DFT results

With r²SCAN+U, we obtain for Hg2Ni2OF6 (Fd-3m) an atomic volume of 12.7 Å3/atom. In the lab, it shows a volume of 12.51 Å³/atom (diffraction).
With PET-OMat (a learned potential that was trained on PBE), at its own relaxed structure and not DFT's, we obtain for rock-salt tantalum mononitride an atomic volume of 10.8 Å3/atom. In the lab, TaN (P6/mmm) shows a volume of 11.28 Å³/atom (diffraction).
Calculations on karrooite (MgTi2O5) (Cmcm) with r²SCAN+rVV10 yield an atomic volume of 11.3 Å3/atom. When it is measured, the volume is 11.37 Å³/atom (diffraction).
Calculations on rhombohedral CaAgSeCl (R-3m, No. 166) with DFT-LDA yield an atomic volume of 22.6 Å3/atom.
Calculations on tetragonal TiW3Cu (P4/nmm, No. 129) with r2SCAN meta-GGA yield an atomic volume of 15.1 Å3/atom.
Calculations on orthorhombic Ba2SrCdTe4 (Cmmm, No. 65) with r2SCAN meta-GGA yield an atomic volume of 39.4 Å3/atom.
Calculations on rhombohedral CoNi2Cu (R3m, No. 160) with r2SCAN meta-GGA yield an atomic volume of 10.8 Å3/atom.
Calculations on Hf2MoB2 (Immm) with r2SCAN meta-GGA yield an atomic volume of 13.4 Å3/atom.
With TPSS, we obtain for TiWCo6 (Fm-3m) an atomic volume of 11.2 Å3/atom.
With r2SCAN meta-GGA, we obtain for trigonal TlBaIO6 (P-31c, No. 163) an atomic volume of 16.8 Å3/atom.
With r2SCAN meta-GGA, we obtain for trigonal ZnSnSe (P3m1, No. 156) an atomic volume of 22.5 Å3/atom.
Calculations on orthorhombic Pr4SiBr6 (Pbam, No. 55) with r²SCAN+rVV10 yield an atomic volume of 37.5 Å3/atom.